Calculated properties

Formula, Symmetry, observed, Theory, Cell volume per atom [Å3/atom]
FeLa4Sb2Se10, #57, "volume 25.19 Å³/atom (293 K, diffraction)", revPBE, 26.3